{"formula": "lithium calcium magnesium arsenide (Li₅Ca₄MgAs₅)", "sg": "No. 160", "xc": "r2SCAN+rVV10", "remark": "without LO-TO splitting", "highest-frequency Γ mode without LO–TO splitting [cm-1]": 450}
{"formula": "Ti3NbCN3", "sg": "P4mm", "xc": "SevenNet-l3i5 (machine-learned potential)", "remark": "without LO-TO splitting", "highest-frequency Γ mode without LO–TO splitting [cm-1]": 681}
{"formula": "HfZr₂C₂N", "sg": "No. 156", "xc": "PBEsol", "remark": "without LO-TO splitting", "highest-frequency Γ mode without LO–TO splitting [cm-1]": 638}
{"formula": "cubic rubidium selenide", "case": "-1.5% biaxial strain in the (001) plane", "xc": "PBEsol", "remark": "without LO-TO splitting", "highest-frequency Γ mode without LO–TO splitting [cm-1]": 106}
{"formula": "Ga2AlN3", "sg": "Imm2", "xc": "PBEsol", "remark": "without LO-TO splitting", "highest-frequency Γ mode without LO–TO splitting [cm-1]": 700}
{"formula": "LaScO3", "sg": "P-6m2", "case": "at 3 GPa", "xc": "PBEsol", "remark": "without LO-TO splitting", "highest-frequency Γ mode without LO–TO splitting [cm-1]": 671}
{"formula": "K2NiF4-type Ba₂ZrO₄", "xc": "r2SCAN+rVV10", "remark": "without LO-TO splitting", "highest-frequency Γ mode without LO–TO splitting [cm-1]": 538}
{"formula": "ZnO (zinc oxide)", "sg": "No. 216", "case": "+1.2% biaxial strain in the (001) plane", "xc": "PBEsol", "remark": "without LO-TO splitting", "highest-frequency Γ mode without LO–TO splitting [cm-1]": 385, "measured": "unstrained ZnO (P63mc): highest zone-centre phonon 551.7 cm⁻¹ (single crystal, 10 K, inelastic neutron scattering)"}
{"formula": "GeSiO4", "sg": "Cmmm", "case": "+2.4% uniaxial strain along [001]", "xc": "rigid-ion Morse (force field)", "remark": "without LO-TO splitting", "highest-frequency Γ mode without LO–TO splitting [cm-1]": 995}
{"formula": "beryllium cadmium oxide (Be₃CdO₄)", "sg": "No. 6", "xc": "PBEsol", "remark": "without LO-TO splitting", "highest-frequency Γ mode without LO–TO splitting [cm-1]": 902}
{"formula": "CsPbClF₂", "sg": "No. 107", "xc": "r2SCAN+rVV10", "remark": "without LO-TO splitting", "highest-frequency Γ mode without LO–TO splitting [cm-1]": 298}
{"formula": "AgPbOBr", "sg": "No. 129", "xc": "r2SCAN+rVV10", "remark": "without LO-TO splitting", "highest-frequency Γ mode without LO–TO splitting [cm-1]": 445}